Calculated properties

* Rh4TiMg3 (R-3m): DFT-HSE06 calculated band gap 0.00 eV
* CsCl-type LaAg (Pm-3m), (110) surface, 15.9 Å film: DFT-HSE06 calculated band gap 0.00 eV [lab value: bulk LaAg (Pm-3m): band gap = 0 eV (a metal, no gap)]